{"formula": "HfZrFe2", "sg": "Fm-3m", "xc": "DFT (r2SCAN)", "d ln M/d ln V": 3.94, "incompressibility K [GPa]": 138}
{"formula": "La2UO6", "sg": "Immm", "xc": "hybrid DFT (HSE06)", "calculated smallest direct gap [eV]": 3.35, "calculated band gap in the presence of spin-orbit coupling [eV]": 3.09, "calculated Eg^dir (with SOC) [eV]": 3.17}
{"formula": "AgZn3InS5", "sg": "P1", "xc": "a hybrid's calculation of manganese's light (HSE06 ΔSCF on r2SCAN+U's structure, scaled to measurement)", "luminescence energy of divalent manganese [eV]": 2.018}
{"formula": "Na4In4As3P", "sg": "P1", "xc": "hybrid DFT (HSE06)", "calculated density [g/cm^3]": 4.194, "average nearest-neighbour interatomic distance [Å]": 2.764, "lattice parameter along the a axis [Å]": 5.599, "unit-cell edge length b [Å]": 8.165, "c lattice constant [Å]": 8.495, "mean bond length between the Na site and its 4 nearest neighbours [Å]": 3.067}